Computed values

chalcopyrite CuGaS₂, temperature: 300 by PBEsol → lattice thermal conductivity along c at 300 K by the Boltzmann equation in PBEsol 15.69 W/(m K); vs measured: thermal conductivity 9.3 W/(m K) (295 K)